Computed values

We ran r²SCAN on monoclinic Pt-Cu-Sn compound Pt3CuSn [C2/c] and found that its N(EF) is 0.39 per eV per atom. When monoclinic Bi2Te2S [C2/m] is calculated with MACE-MPA-0+D3(BJ) (machine-learned potential), the mean atomic volume is 30.9 Å³ per atom. As measured, Bi2Te2S (R-3m) has a volume of 32.29 Å³/atom (diffraction). We ran r²SCAN on Zr7Ta [Fm-3m] and found that its volume-normalized absorption cross section of a small nanosphere in water (400–700 nm) is 15 μm²/μm³ and its volume-normalized absorption cross section of a small nanosphere in water (700–1350 nm) is 4.7 μm²/μm³. We ran r²SCAN on trigonal Rb3LiCd2F9 (rubidium lithium cadmium fluoride) [P-3m1] and found that its Vzz at the Li nucleus is -0.01 ×10²¹ V/m², its Vzz at the Cd nucleus is 0.67 ×10²¹ V/m² and its EFG asymmetry (Cd) is 0.00.